Simulation summary

cubic ordered Sr0.5Ca0.5Ni2 (F-43m, No. 216) | r²SCAN | atomic volume: 15.8 Å³/atom
trigonal KCdIrCl6 (P312, No. 149) | r2SCAN+rVV10 | atomic volume: 27.0 Å³/atom
tetragonal CsNaO (P4/nmm, No. 129) | r2SCAN+rVV10 | atomic volume: 20.4 Å³/atom
tetragonal Cs2TaBr4I2 (I4/mmm, No. 139) | PET-MAD-S 1.6 (machine-learned potential) | atomic volume: 38.0 Å³/atom
tetragonal NbIr4Al5 (P4/mmm, No. 123) | PET-OMat-S (machine-learned potential) | atomic volume: 14.3 Å³/atom
PtCu15Au4 (P4/mmm) | r²SCAN | atomic volume: 12.9 Å³/atom
orthorhombic ZrGeO4 (Cmmm, No. 65), under 2 GPa | MACE-MPA-0 (machine-learned potential) | atomic volume: 11.4 Å³/atom [lab value: ZrGeO4 (I41/a) at ambient pressure: volume 10.41 Å³/atom (diffraction)]
WNiCu2 (P4mm) | r2SCAN+rVV10 | atomic volume: 12.2 Å³/atom
Fe3NiIr4 (I4/mmm) | r²SCAN | atomic volume: 13.1 Å³/atom
FrCeZnTe3 (Cmcm) | r2SCAN+rVV10 | atomic volume: 38.5 Å³/atom
monoclinic Sr5PtAg (P21/m, No. 11) | r²SCAN | atomic volume: 40.0 Å³/atom
monoclinic ordered Sn0.5Ge0.5 (C2/m, No. 12), biaxially strained by +1.6% in the (001) plane | PET-MAD-S 1.6 (machine-learned potential) | atomic volume: 29.5 Å³/atom